{"formula": "FePt2Zn", "sg": "Pmmm", "case": "UUD spin structure", "xc": "DFT-r2SCAN", "DOS within ~0.4 eV of E_F [states/eV per atom]": 0.557, "spin polarization near the Fermi level [%]": -4.16, "max. atomic spin moment m_s [Bohr magnetons]": 3.482, "relative energy ΔE (FM start = 0) [meV per Fe atom]": 120.3}
{"formula": "Au8In3Sn", "sg": "R3m", "xc": "DFT (LDA)", "DOS within ~0.4 eV of E_F [states/eV per atom]": 0.411}
{"formula": "rock-salt InP", "sg": "Fm-3m", "xc": "DFT-HSE06", "DOS within ~0.4 eV of E_F [states/eV per atom]": 0.414}
{"formula": "RuO3 (ruthenium trioxide)", "sg": "P6_322", "case": "oxygen-site sulfur, 1 out of 18", "xc": "DFT-HSE06", "DOS within ~0.4 eV of E_F [states/eV per atom]": 0.331}
{"formula": "Sc3UCo6Ge2", "sg": "P3m1", "case": "biaxial ε_∥ = +2%, (0001) plane", "xc": "DFT-HSE06", "DOS within ~0.4 eV of E_F [states/eV per atom]": 0.505, "energy relative to the unstrained structure [meV per atom]": 7.196, "average in-plane normal stress (+ tensile, − compressive) [GPa]": 4.061}
{"formula": "Ba2Y2AsP", "sg": "Imma", "case": "fixed Ba2Sc2AsP cell", "xc": "DFT-HSE06", "DOS within ~0.4 eV of E_F [states/eV per atom]": 0.586}
{"formula": "AgSn2Sb", "sg": "Imma", "xc": "MS0", "remark": "doubtful", "DOS within ~0.4 eV of E_F [states/eV per atom]": 0.471}
{"formula": "InBi4Se7", "sg": "P-3m1", "xc": "vdW-DF", "remark": "doubtful: the average over energy may be far from the value at the Fermi level itself, and can even change the other way", "DOS within ~0.4 eV of E_F [states/eV per atom]": 0.235}
{"formula": "Nb3Se2", "case": "sheet", "xc": "HSEsol", "remark": "doubtful", "DOS within ~0.4 eV of E_F [states/eV per atom]": 0.321}
{"formula": "Sc3ZnN2", "sg": "P63/mmc", "xc": "DFT-PBEsol", "DOS within ~0.4 eV of E_F [states/eV per atom]": 0.514}
{"formula": "Zr4ZnCdN", "sg": "P-1", "case": "on the lattice of Zr4ZnCdO", "xc": "DFT-r2SCAN", "DOS within ~0.4 eV of E_F [states/eV per atom]": 0.701}
{"formula": "Ta2W9Mo", "sg": "I4/mmm", "case": "neutral Ta vacancy, 24-atom cell", "xc": "DFT (LDA)", "DOS within ~0.4 eV of E_F [states/eV per atom]": 0.569}
{"formula": "CrGeO2", "sg": "R-3m", "xc": "BEEF-vdW", "DOS within ~0.4 eV of E_F [states/eV per atom]": 0.227, "spin polarization near the Fermi level [%]": 53.28, "max. atomic spin moment m_s [Bohr magnetons]": 2.810}
{"formula": "YIrSi", "sg": "Pnma", "case": "yttrium-site hafnium, dopant: Hf, 25%", "xc": "DFT-HSE06", "DOS within ~0.4 eV of E_F [states/eV per atom]": 0.264}
{"formula": "Ag2FeSe2O6", "sg": "R-3m", "xc": "PBEsol+SOC", "remark": "not the ground state", "DOS within ~0.4 eV of E_F [states/eV per atom]": 0.274, "max. atomic spin moment m_s [Bohr magnetons]": 3.577, "highest atom-resolved orbital moment m_L in absolute value [Bohr magnetons]": 0.017}
{"formula": "TiSnSSe3", "case": "neutral S vacancy (3-fold site) in a sheet, 36-atom cell", "xc": "DFT-PBEsol", "remark": "doubtful", "DOS within ~0.4 eV of E_F [states/eV per atom]": 0.239}
{"formula": "Bi2Pd", "sg": "Pa-3", "case": "bismuth-site lead, 1 out of 16", "xc": "DFT-r2SCAN", "DOS within ~0.4 eV of E_F [states/eV per atom]": 0.466}
{"formula": "Ca3RhGa3Ge2", "sg": "P-62m", "case": "neutral missing gallium atom, 27-atom simulation cell", "xc": "DFT-HSE06", "DOS within ~0.4 eV of E_F [states/eV per atom]": 0.355}
{"formula": "LiMnAs", "sg": "P4/nmm", "case": "+1% biaxial strain in the (100) plane", "xc": "DFT (LDA)", "DOS within ~0.4 eV of E_F [states/eV per atom]": 0.366, "max. atomic spin moment m_s [Bohr magnetons]": 3.215, "expt.": "unstrained LiMnAs (tetragonal, antiferromagnetic, P4/nmm): ordered moment 3.72 μB (for Mn, 1.6 K, neutron powder diffraction)"}
{"formula": "Nb4ZnC2P", "sg": "P-6m2", "case": "zinc-site gold, 1 out of 4", "xc": "TASK", "DOS within ~0.4 eV of E_F [states/eV per atom]": 0.292}
{"formula": "Ir5AuZn6", "sg": "Immm", "case": "neutral gold-on-iridium antisite defect (site 3 of 3), 24-atom simulation cell", "xc": "r2SCAN+SOC", "DOS within ~0.4 eV of E_F [states/eV per atom]": 0.366}
{"formula": "CaLaPdAg", "sg": "Pm", "xc": "MS0", "DOS within ~0.4 eV of E_F [states/eV per atom]": 0.661}
{"formula": "TiFeCoSi", "sg": "F-43m", "xc": "optB86b-vdW", "DOS within ~0.4 eV of E_F [states/eV per atom]": 0.575, "spin polarization near the Fermi level [%]": 59.51, "max. atomic spin moment m_s [Bohr magnetons]": 0.566}
{"formula": "Ti2Nb2CN3", "sg": "P4/mmm", "xc": "optB88-vdW", "DOS within ~0.4 eV of E_F [states/eV per atom]": 0.449}